DFT results

Compound & Space group & System & Method & Remark & Computed band gap E$_g$ [eV] & experimental value \\
\hline
orthorhombic C$_2$Cl$_4$N$_3$P & Cmcm, no. 63 & at 6 GPa & GW (G0W0@HSE06) & - & 5.75 & - \\
tetragonal HfTiP & P4/nmm, no. 129 & - & DFT-r2SCAN & - & 0.00 & - \\
triclinic C$_4$S$_3$Cl$_4$ & P$\bar{1}$, no. 2 & - & DFT-HSE06 & - & 2.92 & - \\
monoclinic BaBi$_2$ & P2$_1$/m, no. 11 & - & DFT-PBEsol & - & 0.00 & - \\
Cu2Sb-type MnAlGe & P4/nmm & +2% biaxial strain in the (110) plane, other dimensions held & HSE12 & - & 0.00 & unstrained MnAlGe (P4/nmm): band gap 0 eV (metallic, no gap) \\
VNbWC3 & I4mm & - & rev-vdW-DF2 & - & 0.00 & - \\
KDyO2 & R-3m & - & an optimally tuned hybrid & 4f levels left out & 6.57 & - \\
In4Al4SnSiTe8 & P-4 & - & DFT-HSE06 & - & 1.78 & - \\